[r2SCAN+rVV10] HgCd2Se3 (Imm2, #44), temperature: 300: lattice contribution to the thermal conductivity at 300 K, maximized over direction (Boltzmann equation, r2SCAN functional) = 1.14 W/m-K, average lattice thermal conductivity κL at 300 K without isotope scattering (Boltzmann transport equation, r2SCAN) = 0.95 W/m-K, four-phonon contribution to the total scattering rate of heat-carrying phonons at 300 K (BTE, r2SCAN) = 40.6 %, thermal-conductivity-weighted median phonon mean free path at 300 K from r2SCAN BTE calculations = 9.5 nm, κph,a (300 K, r2SCAN BTE) = 1.14 W/m-K, b-axis lattice thermal conductivity at 300 K from the Boltzmann transport equation with r2SCAN = 0.81 W/m-K
[r²SCAN] LiCuO (I4/mmm): lattice contribution to the thermal conductivity at 300 K, maximized over direction (Boltzmann equation, r2SCAN functional) = 8.45 W/m-K
[r²SCAN] Al2SiS (I-42d): lattice contribution to the thermal conductivity at 300 K, maximized over direction (Boltzmann equation, r2SCAN functional) = 24.13 W/m-K
[r2SCAN+rVV10] ordered GaSb0.75As0.25 (P-43m, #215): lattice contribution to the thermal conductivity at 300 K, maximized over direction (Boltzmann equation, r2SCAN functional) = 25.83 W/m-K
[r²SCAN] beta-GaO(OH): lattice contribution to the thermal conductivity at 300 K, maximized over direction (Boltzmann equation, r2SCAN functional) = 17.11 W/m-K
[r2SCAN+rVV10] PbSn2TeSe2 (Pnma), temperature: 300: lattice contribution to the thermal conductivity at 300 K, maximized over direction (Boltzmann equation, r2SCAN functional) = 1.23 W/m-K, average lattice thermal conductivity κL at 300 K without isotope scattering (Boltzmann transport equation, r2SCAN) = 0.80 W/m-K, four-phonon contribution to the total scattering rate of heat-carrying phonons at 300 K (BTE, r2SCAN) = 11.3 %, thermal-conductivity-weighted median phonon mean free path at 300 K from r2SCAN BTE calculations = 14.3 nm, κph,a (300 K, r2SCAN BTE) = 0.47 W/m-K, b-axis lattice thermal conductivity at 300 K from the Boltzmann transport equation with r2SCAN = 1.23 W/m-K
[r2SCAN+rVV10] BeAlB (F-43m, #216), temperature: 300, grain: 20 (remark: without scattering by electrons): lattice contribution to the thermal conductivity at 300 K, maximized over direction (Boltzmann equation, r2SCAN functional) = 30.05 W/m-K, average lattice thermal conductivity κL at 300 K without isotope scattering (Boltzmann transport equation, r2SCAN) = 30.52 W/m-K, κph,a (300 K, r2SCAN BTE) = 30.05 W/m-K, b-axis lattice thermal conductivity at 300 K from the Boltzmann transport equation with r2SCAN = 30.05 W/m-K, c-axis lattice thermal conductivity at 300 K from the Boltzmann transport equation with r2SCAN = 30.05 W/m-K
[r²SCAN] Rb2Sb4O11 (C2/m, #12): lattice contribution to the thermal conductivity at 300 K, maximized over direction (Boltzmann equation, r2SCAN functional) = 2.36 W/m-K
[r²SCAN] CuNb3O8 (P-1, #2), temperature: 300: lattice contribution to the thermal conductivity at 300 K, maximized over direction (Boltzmann equation, r2SCAN functional) = 7.99 W/m-K, average lattice thermal conductivity κL at 300 K without isotope scattering (Boltzmann transport equation, r2SCAN) = 5.72 W/m-K, four-phonon contribution to the total scattering rate of heat-carrying phonons at 300 K (BTE, r2SCAN) = 10.3 %, thermal-conductivity-weighted median phonon mean free path at 300 K from r2SCAN BTE calculations = 12.0 nm, κph,a (300 K, r2SCAN BTE) = 7.05 W/m-K, b-axis lattice thermal conductivity at 300 K from the Boltzmann transport equation with r2SCAN = 7.41 W/m-K
[r²SCAN] RhSnSbO6 (Cmmm, #65): lattice contribution to the thermal conductivity at 300 K, maximized over direction (Boltzmann equation, r2SCAN functional) = 43.21 W/m-K
[r2SCAN+rVV10] CdI2-type SnSe2, temperature: 300: lattice contribution to the thermal conductivity at 300 K, maximized over direction (Boltzmann equation, r2SCAN functional) = 9.69 W/m-K, average lattice thermal conductivity κL at 300 K without isotope scattering (Boltzmann transport equation, r2SCAN) = 7.11 W/m-K, four-phonon contribution to the total scattering rate of heat-carrying phonons at 300 K (BTE, r2SCAN) = 4.8 %, thermal-conductivity-weighted median phonon mean free path at 300 K from r2SCAN BTE calculations = 31.7 nm, κph,a (300 K, r2SCAN BTE) = 9.69 W/m-K, b-axis lattice thermal conductivity at 300 K from the Boltzmann transport equation with r2SCAN = 9.69 W/m-K [expt.: thermal conductivity = 6.9 W/(m K) (single crystal, in the basal plane, 300 K, laser flash)]
[r²SCAN] Ti5Al2CN2 (R3m), temperature: 300, grain: 20 (remark: without scattering by electrons; metallic, and in good metals electrons carry most of the heat; the lattice part leaves out scattering by electrons, so may be too high): lattice contribution to the thermal conductivity at 300 K, maximized over direction (Boltzmann equation, r2SCAN functional) = 38.62 W/m-K, average lattice thermal conductivity κL at 300 K without isotope scattering (Boltzmann transport equation, r2SCAN) = 33.21 W/m-K, κph,a (300 K, r2SCAN BTE) = 38.62 W/m-K, b-axis lattice thermal conductivity at 300 K from the Boltzmann transport equation with r2SCAN = 38.62 W/m-K, c-axis lattice thermal conductivity at 300 K from the Boltzmann transport equation with r2SCAN = 14.96 W/m-K
[r2SCAN+rVV10] ZrSe2 (P-3m1, #164), temperature: 300: lattice contribution to the thermal conductivity at 300 K, maximized over direction (Boltzmann equation, r2SCAN functional) = 11.04 W/m-K, average lattice thermal conductivity κL at 300 K without isotope scattering (Boltzmann transport equation, r2SCAN) = 8.24 W/m-K, four-phonon contribution to the total scattering rate of heat-carrying phonons at 300 K (BTE, r2SCAN) = 6.5 %, thermal-conductivity-weighted median phonon mean free path at 300 K from r2SCAN BTE calculations = 53.2 nm, κph,a (300 K, r2SCAN BTE) = 11.04 W/m-K, b-axis lattice thermal conductivity at 300 K from the Boltzmann transport equation with r2SCAN = 11.04 W/m-K
[r²SCAN] Ra3GaN3 (Pnma, #62), temperature: 300: lattice contribution to the thermal conductivity at 300 K, maximized over direction (Boltzmann equation, r2SCAN functional) = 1.16 W/m-K, average lattice thermal conductivity κL at 300 K without isotope scattering (Boltzmann transport equation, r2SCAN) = 0.86 W/m-K, four-phonon contribution to the total scattering rate of heat-carrying phonons at 300 K (BTE, r2SCAN) = 11.2 %, thermal-conductivity-weighted median phonon mean free path at 300 K from r2SCAN BTE calculations = 8.1 nm, κph,a (300 K, r2SCAN BTE) = 0.82 W/m-K, b-axis lattice thermal conductivity at 300 K from the Boltzmann transport equation with r2SCAN = 1.16 W/m-K
[r²SCAN] chalcopyrite MgSnAs2: lattice contribution to the thermal conductivity at 300 K, maximized over direction (Boltzmann equation, r2SCAN functional) = 14.47 W/m-K
[r²SCAN] BaZnPF (P4/nmm): lattice contribution to the thermal conductivity at 300 K, maximized over direction (Boltzmann equation, r2SCAN functional) = 5.31 W/m-K, r2SCAN gain in phonon thermal conductivity at 300 K with all elements monoisotopic = 1.16 %
[r²SCAN] CdGa4As4S (R3m, #160): lattice contribution to the thermal conductivity at 300 K, maximized over direction (Boltzmann equation, r2SCAN functional) = 19.40 W/m-K
[r²SCAN] CuIn3P2S2 (Fmm2), temperature: 300: lattice contribution to the thermal conductivity at 300 K, maximized over direction (Boltzmann equation, r2SCAN functional) = 9.89 W/m-K, average lattice thermal conductivity κL at 300 K without isotope scattering (Boltzmann transport equation, r2SCAN) = 8.98 W/m-K, four-phonon contribution to the total scattering rate of heat-carrying phonons at 300 K (BTE, r2SCAN) = 14.5 %, thermal-conductivity-weighted median phonon mean free path at 300 K from r2SCAN BTE calculations = 167.6 nm, κph,a (300 K, r2SCAN BTE) = 9.89 W/m-K, b-axis lattice thermal conductivity at 300 K from the Boltzmann transport equation with r2SCAN = 8.16 W/m-K